compound, source, cell volume V [Å³]
"Pd2Zr4N (partially filled Ti2Ni type, Fd-3m, 112 atoms per cell)", lab-measured, 1907
"C2H5O2N (Pccn, 80 atoms per cell, 293 K, diffraction)", lab-measured, 688
"ScZn (Pm-3m, 2 atoms per cell, diffraction)", lab-measured, 37.6
"C8H9NO5S (P-1, Z = 2, 296 K, diffraction)", lab-measured, 488.4
"NaSiBO4 (P63, 42 atoms per cell, diffraction)", lab-measured, 430.7
"NdTeBrO3 (P4/nmm, 24 atoms per cell, 293 K, diffraction)", lab-measured, 445.1
"La2Ni7 (hexagonal Ce2Ni7 type, P63/mmc, Z = 4, 300 K, powder X-ray diffraction)", lab-measured, 548.2
"CeIr3 (rhombohedral PuNi3 type, R-3m, hexagonal axes, 36 atoms per cell, hexagonal setting, diffraction)", lab-measured, 636.5